First-principles data

Calculations on ω-Nb in P6/mmm, No. 191 with HSE03 (remark: without LO-TO splitting) yield a maximum zone-center phonon frequency (no LO-TO splitting) of 202 cm^-1. Calculations on In$_3$Rh$_4$La$_2$ in Cmce, No. 64 with r2SCAN yield a mean atomic volume of 20.6 A^3/atom. Calculations on Ni$_3$P$_2$O$_8$ in Cmce, No. 64 with r²SCAN+U shifted to the HSE06 gap yield a refractive index in the long-wavelength limit of 1.83, a clamped-ion dielectric permittivity ε(∞) of 3.34, an index of refraction at 589 nm of 1.85, a long-wavelength birefringence of 0.023, a birefringence at 589 nm of 0.024 and a V-number of 49. Calculations on CaSnSiO5 in C2/c with revPBE yield a mean atomic volume of 13.0 A^3/atom. In the lab, it shows a volume of 12.17 Å³/atom (diffraction).